crystal	symmetry	system	functional	magnetic moment [Bohr magnetons per atom]	experimental value
VMnCoGa	F-43m	-	r2SCAN	0.00	VMnCoGa (alloy, Fm-3m): saturation moment per atom 0.0925 μB (5 K, magnetization)
V2Fe2PtNi3	I4mm	-	r2SCAN	0.88	-
strontium lanthanum aluminate	I4mm, #107	-	HSE06	0.00	-
K4Ac3PuTe8	R-3m	-	r2SCAN+rVV10	0.31	-
Ca3LaZn4	P4/mmm	-	r2SCAN	0.03	-
ordered Sn₀.₀₂₅Ge₀.₆₂₅Si₀.₃₅	P4̄, #81	-	r2SCAN	0.00	-
Ag₆MoBr₁₂	R3̄, #148	-	r2SCAN+rVV10	0.00	-
Na2U2HfTe6	C2/m	-	r2SCAN+rVV10	0.55	-
Gd2Mn2O5S2	I4/mmm	-	r2SCAN	0.00	-
Na₂MnF₆	P3̄1m, #162	FM state	r2SCAN	0.33	-
CrFeSiGe	P4/nmm, #129	1/1 SL	PBEsol	0.37	-
Sr₃CrN₃	Cmcm, #63	-	r2SCAN	0.00	-
indium antimonide	-	-	HSE06+D3	0.00	-
Tl₂InNpI₆	R3, #146	-	r2SCAN+rVV10	0.40	-
Zn₄FeScO₇	P6₃/mmc, #194	-	r2SCAN+U	0.00	-
Cr₂Ir₂C	R3̄m, #166	-	r2SCAN	0.00	-